Computed values

When tetragonal Ba2 Ca1 O6 W1 (space group I4/m) is calculated with Boltzmann equation in r2SCAN, the fractional contribution of intermode tunnelling to κ_ph at T = 300 K from the phonon Boltzmann equation in r2SCAN is 22.59 %, the κ_ph anisotropy ratio (max/min, 300 K, r2SCAN-BTE) is 1.03, the minimum over directions of the r2SCAN lattice thermal conductivity (LTC) at 300 K is 1.45 W m⁻¹ K⁻¹, the mean ratio of phonon line width to phonon frequency at 300 K (DFT-BTE, r2SCAN) is 5.00 % and the mean κ_lat at T = 300 K obtained by solving the phonon Boltzmann equation with r2SCAN force constants is 1.46 W m⁻¹ K⁻¹.
We ran Boltzmann equation in r2SCAN on tetragonal Cd1 La1 O1 Sb1 (space group P4/nmm) and found that its fractional contribution of intermode tunnelling to κ_ph at T = 300 K from the phonon Boltzmann equation in r2SCAN is 5.16 %, its κ_ph anisotropy ratio (max/min, 300 K, r2SCAN-BTE) is 1.61, its worst-direction phonon thermal conductivity k_ph at 300 K (Boltzmann transport, r2SCAN) is 1.70 W m⁻¹ K⁻¹, its mean ratio of phonon line width to phonon frequency at 300 K (DFT-BTE, r2SCAN) is 3.97 % and its r2SCAN direction-averaged lattice thermal conductivity κ_L at 300 K is 2.39 W m⁻¹ K⁻¹.
When monoclinic Al1 Cu2 Ga1 S2 Te2 (space group C2) is calculated with Boltzmann equation in r2SCAN, the fractional contribution of intermode tunnelling to κ_ph at T = 300 K from the phonon Boltzmann equation in r2SCAN is 1.97 %, the κ_ph anisotropy ratio (max/min, 300 K, r2SCAN-BTE) is 1.08, the worst-direction phonon thermal conductivity k_ph at 300 K (Boltzmann transport, r2SCAN) is 4.96 W m⁻¹ K⁻¹, the mean ratio of phonon line width to phonon frequency at 300 K (DFT-BTE, r2SCAN) is 3.50 % and the r2SCAN direction-averaged lattice thermal conductivity κ_L at 300 K is 5.11 W m⁻¹ K⁻¹.
We ran Boltzmann equation in r2SCAN on monoclinic Ga2 Ge2 O8 Sr1 (space group P2_1/c) and found that its fractional contribution of intermode tunnelling to κ_ph at T = 300 K from the phonon Boltzmann equation in r2SCAN is 14.93 %, its κ_ph anisotropy ratio (max/min, 300 K, r2SCAN-BTE) is 1.27 and its mean ratio of phonon line width to phonon frequency at 300 K (DFT-BTE, r2SCAN) is 1.81 %.
When orthorhombic P4 Ru1 (space group C222_1) is calculated with Boltzmann equation in r2SCAN, the fractional contribution of intermode tunnelling to κ_ph at T = 300 K from the phonon Boltzmann equation in r2SCAN is 0.33 %, the κ_ph anisotropy ratio (max/min, 300 K, r2SCAN-BTE) is 1.37, the worst-direction phonon thermal conductivity k_ph at 300 K (Boltzmann transport, r2SCAN) is 23.18 W m⁻¹ K⁻¹, the mean ratio of phonon line width to phonon frequency at 300 K (DFT-BTE, r2SCAN) is 0.32 % and the r2SCAN direction-averaged lattice thermal conductivity κ_L at 300 K is 27.5 W m⁻¹ K⁻¹.
When CdAlSbTe (space group R3m) is calculated with Boltzmann equation in r2SCAN+rVV10, the fractional contribution of intermode tunnelling to κ_ph at T = 300 K from the phonon Boltzmann equation in r2SCAN is 0.47 %, the κ_ph anisotropy ratio (max/min, 300 K, r2SCAN-BTE) is 1.40, the smallest principal value of the lattice thermal conductivity tensor at 300 K from r²SCAN with van der Waals interactions is 6.47 W m⁻¹ K⁻¹, the mean ratio of phonon line width to phonon frequency at 300 K (DFT-BTE, r2SCAN) is 1.01 % and the mean κ_lat at T = 300 K obtained by solving the phonon Boltzmann equation with r2SCAN force constants is 8.18 W m⁻¹ K⁻¹.
Experiment gives La3Cu3Sb4 (I-43d) a thermal conductivity of 2.5 W/(m K) (300 K, less the electrons' part). We ran Boltzmann equation in r2SCAN on La3Cu3Sb4 (space group I-43d) and found that its fractional contribution of intermode tunnelling to κ_ph at T = 300 K from the phonon Boltzmann equation in r2SCAN is 11.37 %, its κ_ph anisotropy ratio (max/min, 300 K, r2SCAN-BTE) is 1.00, its minimum over directions of the r2SCAN lattice thermal conductivity (LTC) at 300 K is 2.42 W m⁻¹ K⁻¹, its mean ratio of phonon line width to phonon frequency at 300 K (DFT-BTE, r2SCAN) is 1.06 % and its mean κ_lat at T = 300 K obtained by solving the phonon Boltzmann equation with r2SCAN force constants is 2.42 W m⁻¹ K⁻¹.
We ran Boltzmann equation in r2SCAN on cubic O8 Si1 Zr3 (space group P-43m) and found that its fractional contribution of intermode tunnelling to κ_ph at T = 300 K from the phonon Boltzmann equation in r2SCAN is 6.38 %, its κ_ph anisotropy ratio (max/min, 300 K, r2SCAN-BTE) is 1.00, its minimum over directions of the r2SCAN lattice thermal conductivity (LTC) at 300 K is 7.43 W m⁻¹ K⁻¹, its mean ratio of phonon line width to phonon frequency at 300 K (DFT-BTE, r2SCAN) is 1.68 % and its mean κ_lat at T = 300 K obtained by solving the phonon Boltzmann equation with r2SCAN force constants is 7.43 W m⁻¹ K⁻¹.
We ran Boltzmann equation in r2SCAN+rVV10 on monoclinic GeAs and found that its fractional contribution of intermode tunnelling to κ_ph at T = 300 K from the phonon Boltzmann equation in r2SCAN is 0.00 %, its κ_ph anisotropy ratio (max/min, 300 K, r2SCAN-BTE) is 13.31, its worst-direction phonon thermal conductivity k_ph at 300 K (Boltzmann transport, r2SCAN) is 2.21 W m⁻¹ K⁻¹, its mean ratio of phonon line width to phonon frequency at 300 K (DFT-BTE, r2SCAN) is 0.40 % and its direction-averaged lattice thermal conductivity κ_L at 300 K from dispersion-corrected r2SCAN is 14.29 W m⁻¹ K⁻¹.
We ran Boltzmann equation in r2SCAN+rVV10 on ZrSnO3 (space group R-3) and found that its fractional contribution of intermode tunnelling to κ_ph at T = 300 K from the phonon Boltzmann equation in r2SCAN is 1.83 %, its mean ratio of phonon line width to phonon frequency at 300 K (DFT-BTE, r2SCAN) is 2.10 % and its direction-averaged lattice thermal conductivity κ_L at 300 K from dispersion-corrected r2SCAN is 11.0 W m⁻¹ K⁻¹.
We ran Boltzmann equation in r2SCAN+rVV10 on orthorhombic Ba3 Te7 Th1 (space group Imm2) and found that its fractional contribution of intermode tunnelling to κ_ph at T = 300 K from the phonon Boltzmann equation in r2SCAN is 17.88 %, its κ_ph anisotropy ratio (max/min, 300 K, r2SCAN-BTE) is 1.39, its worst-direction phonon thermal conductivity k_ph at 300 K (Boltzmann transport, r2SCAN) is 0.57 W m⁻¹ K⁻¹, its mean ratio of phonon line width to phonon frequency at 300 K (DFT-BTE, r2SCAN) is 3.43 % and its mean κ_lat at T = 300 K obtained by solving the phonon Boltzmann equation with r2SCAN force constants is 0.67 W m⁻¹ K⁻¹.
When LaSbO4 (space group P21/c) is calculated with Boltzmann equation in r2SCAN, the fractional contribution of intermode tunnelling to κ_ph at T = 300 K from the phonon Boltzmann equation in r2SCAN is 9.53 %, the κ_ph anisotropy ratio (max/min, 300 K, r2SCAN-BTE) is 1.71, the worst-direction phonon thermal conductivity k_ph at 300 K (Boltzmann transport, r2SCAN) is 3.07 W m⁻¹ K⁻¹, the mean ratio of phonon line width to phonon frequency at 300 K (DFT-BTE, r2SCAN) is 2.06 % and the r2SCAN direction-averaged lattice thermal conductivity κ_L at 300 K is 4.38 W m⁻¹ K⁻¹.
When 2H-AgAlO2 is calculated with Boltzmann equation in r2SCAN, the fractional contribution of intermode tunnelling to κ_ph at T = 300 K from the phonon Boltzmann equation in r2SCAN is 0.49 %, the κ_L,max/κ_L,min (r2SCAN, 300 K) is 1.14, the minimum over directions of the r2SCAN lattice thermal conductivity (LTC) at 300 K is 39.3 W m⁻¹ K⁻¹, the mean fractional phonon linewidth ⟨Γ/ω⟩ at T = 300 K from r²SCAN is 0.9 % and the mean κ_lat at T = 300 K obtained by solving the phonon Boltzmann equation with r2SCAN force constants is 42.92 W m⁻¹ K⁻¹.
We ran Boltzmann equation in r2SCAN+rVV10 on monoclinic As4 Pd1 S2 Se6 Tl2 (space group Cm) and found that its fractional contribution of intermode tunnelling to κ_ph at T = 300 K from the phonon Boltzmann equation in r2SCAN is 46.73 %, its κ_ph anisotropy ratio (max/min, 300 K, r2SCAN-BTE) is 2.08, its worst-direction phonon thermal conductivity k_ph at 300 K (Boltzmann transport, r2SCAN) is 0.18 W m⁻¹ K⁻¹, its mean ratio of phonon line width to phonon frequency at 300 K (DFT-BTE, r2SCAN) is 6.24 % and its direction-averaged lattice thermal conductivity κ_L at 300 K from dispersion-corrected r2SCAN is 0.28 W m⁻¹ K⁻¹.
We ran Boltzmann equation in r2SCAN on tetragonal Ge1 In2 Te1 (space group I-42d) and found that its fractional contribution of intermode tunnelling to κ_ph at T = 300 K from the phonon Boltzmann equation in r2SCAN is 1.78 %, its κ_ph anisotropy ratio (max/min, 300 K, r2SCAN-BTE) is 1.11, its worst-direction phonon thermal conductivity k_ph at 300 K (Boltzmann transport, r2SCAN) is 5.15 W m⁻¹ K⁻¹, its mean fractional phonon linewidth ⟨Γ/ω⟩ at T = 300 K from r²SCAN is 1.0 % and its mean κ_lat at T = 300 K obtained by solving the phonon Boltzmann equation with r2SCAN force constants is 5.51 W m⁻¹ K⁻¹.
When monoclinic B1 Se3 Tl1 (space group Cc) is calculated with Boltzmann equation in r2SCAN+rVV10, the fractional contribution of intermode tunnelling to κ_ph at T = 300 K from the phonon Boltzmann equation in r2SCAN is 31.98 %, the κ_ph anisotropy ratio (max/min, 300 K, r2SCAN-BTE) is 3.15, the worst-direction phonon thermal conductivity k_ph at 300 K (Boltzmann transport, r2SCAN) is 0.21 W m⁻¹ K⁻¹, the mean ratio of phonon line width to phonon frequency at 300 K (DFT-BTE, r2SCAN) is 6.96 % and the mean κ_lat at T = 300 K obtained by solving the phonon Boltzmann equation with r2SCAN force constants is 0.37 W m⁻¹ K⁻¹.
When CaSn(BO3)2 (space group R-3) is calculated with Boltzmann equation in r2SCAN, the fractional contribution of intermode tunnelling to κ_ph at T = 300 K from the phonon Boltzmann equation in r2SCAN is 2.30 %, the κ_ph anisotropy ratio (max/min, 300 K, r2SCAN-BTE) is 1.88, the minimum over directions of the r2SCAN lattice thermal conductivity (LTC) at 300 K is 6.84 W m⁻¹ K⁻¹, the mean ratio of phonon line width to phonon frequency at 300 K (DFT-BTE, r2SCAN) is 1.25 % and the mean κ_lat at T = 300 K obtained by solving the phonon Boltzmann equation with r2SCAN force constants is 10.85 W m⁻¹ K⁻¹.
We ran Boltzmann equation in r2SCAN on chalcopyrite NaPN2 (space group I-42d) and found that its fractional contribution of intermode tunnelling to κ_ph at T = 300 K from the phonon Boltzmann equation in r2SCAN is 2.04 %, its κ_ph anisotropy ratio (max/min, 300 K, r2SCAN-BTE) is 1.10, its worst-direction phonon thermal conductivity k_ph at 300 K (Boltzmann transport, r2SCAN) is 16.85 W m⁻¹ K⁻¹, its mean ratio of phonon line width to phonon frequency at 300 K (DFT-BTE, r2SCAN) is 1.29 % and its mean κ_lat at T = 300 K obtained by solving the phonon Boltzmann equation with r2SCAN force constants is 17.95 W m⁻¹ K⁻¹.
We ran Boltzmann equation in r2SCAN+rVV10 on tetragonal Ga2 Si1 Te1 (space group I-42d) and found that its fractional contribution of intermode tunnelling to κ_ph at T = 300 K from the phonon Boltzmann equation in r2SCAN is 0.82 %, its κ_ph anisotropy ratio (max/min, 300 K, r2SCAN-BTE) is 1.15, its worst-direction phonon thermal conductivity k_ph at 300 K (Boltzmann transport, r2SCAN) is 11.12 W m⁻¹ K⁻¹, its mean ratio of phonon line width to phonon frequency at 300 K (DFT-BTE, r2SCAN) is 0.59 % and its direction-averaged lattice thermal conductivity κ_L at 300 K from dispersion-corrected r2SCAN is 12.2 W m⁻¹ K⁻¹.
When tetragonal As4 Be1 Cd1 Ge2 (space group I-4) is calculated with Boltzmann equation in r2SCAN+rVV10, the fractional contribution of intermode tunnelling to κ_ph at T = 300 K from the phonon Boltzmann equation in r2SCAN is 0.32 %, the ratio of the largest to the smallest principal lattice thermal conductivity at 300 K in r2SCAN with van der Waals interactions is 1.26, the smallest principal value of the lattice thermal conductivity tensor at 300 K from r²SCAN with van der Waals interactions is 12.14 W m⁻¹ K⁻¹, the mean relative phonon linewidth at 300 K (dispersion-corrected r2SCAN) is 0.6 % and the mean κ_lat at T = 300 K obtained by solving the phonon Boltzmann equation with r2SCAN force constants is 14.25 W m⁻¹ K⁻¹.
When Bi2Te2O5(TeO3)2 (space group P21/c) is calculated with Boltzmann equation in r2SCAN, the fractional contribution of intermode tunnelling to κ_ph at T = 300 K from the phonon Boltzmann equation in r2SCAN is 64.44 % and the mean fractional phonon linewidth ⟨Γ/ω⟩ at T = 300 K from r²SCAN is 6.0 %.